Simulation summary

KFe2PdI8 in P-1, triclinic / r²SCAN+U+rVV10 / volume: 37 Å³ per atom
Ir2PtNiAl2 in P4mm, tetragonal / PET-OMat-S (machine-learned potential) / volume: 14 Å³ per atom
KSrTlCl6 in P312, trigonal / DFT (PBEsol) / volume: 33 Å³ per atom
CaAg2Ge2 in Fmmm / DFT (PBEsol) / volume: 20 Å³ per atom [experiment: CaAg2Ge2 (I4/mmm): volume = 20.49 Å³/atom (diffraction)]
Na2NdSmS4 in P2/m, monoclinic / r2SCAN meta-GGA / volume: 24 Å³ per atom
Y4Sb3Te in Pmm2 / PET-OMAD-S (machine-learned potential) / volume: 29 Å³ per atom
W2ZnC in R-3m, rhombohedral / r2SCAN meta-GGA / volume: 13 Å³ per atom
CaCoSb2 in P4/nmm, at 6 GPa / r2SCAN meta-GGA / volume: 21 Å³ per atom